CuGeAsSe in #160 / PBEsol (remark: without LO-TO splitting) / top optical phonon: 279 cm⁻¹
epsilon-MoO₃ / LDA (remark: without LO-TO splitting) / top optical phonon: 1036 cm⁻¹ [measured: MoO3 (orthorhombic alpha, Pnma): highest zone-centre phonon = 996 cm⁻¹ (300 K, micro-Raman)]